{"compound": "vanadium aluminum carbide V4AlC4", "space_group": "I4/m", "method": "DFT (r2SCAN)", "average volume per atom [A^3/atom]": 9.9}
{"compound": "promethium aluminum hydride PmAlH6", "space_group": "R-3m", "method": "DFT (r2SCAN)", "average volume per atom [A^3/atom]": 9.0}
{"compound": "chromium rhodium carbide Cr2Rh2C", "space_group": "R-3m", "method": "vdW-DF2", "average volume per atom [A^3/atom]": 12.3}
{"compound": "Ba3GeS5", "space_group": "P-43m", "method": "PBEsol+D3", "average volume per atom [A^3/atom]": 31.0, "experiment": "Ba3GeS5 (Pnma): volume = 27.49 Å³/atom (296 K, diffraction)"}
{"compound": "Li3Ni4CrO8", "space_group": "C2/m", "method": "r2SCAN+U", "average volume per atom [A^3/atom]": 8.7}
{"compound": "Sc8Bi7Se", "space_group": "Fm-3m", "method": "DFT (r2SCAN)", "average volume per atom [A^3/atom]": 26.3}
{"compound": "intermetallic Y4Pt4GaSn", "space_group": "P4/m", "method": "PET-OMAD-S (machine-learned potential)", "average volume per atom [A^3/atom]": 20.9}
{"compound": "cesium rubidium hafnium chloride CsRbHfCl6", "space_group": "F-43m", "method": "DFT (r2SCAN)", "average volume per atom [A^3/atom]": 30.8}
{"compound": "titanium niobium molybdenum silicide TiNbMoSi6", "space_group": "P2", "method": "r2SCAN+SOC", "average volume per atom [A^3/atom]": 13.9}
{"compound": "LuVBi2", "space_group": "I4/mmm", "method": "r2SCAN+rVV10", "average volume per atom [A^3/atom]": 26.2}
{"compound": "strontium lanthanum oxide Sr2LaO3", "space_group": "C2/m", "method": "MACE-MPA-0 (machine-learned potential)", "average volume per atom [A^3/atom]": 18.1}
{"compound": "ordered Ta0.5Nb0.5N", "space_group": "Cm", "method": "DFT (PBEsol)", "average volume per atom [A^3/atom]": 12.8}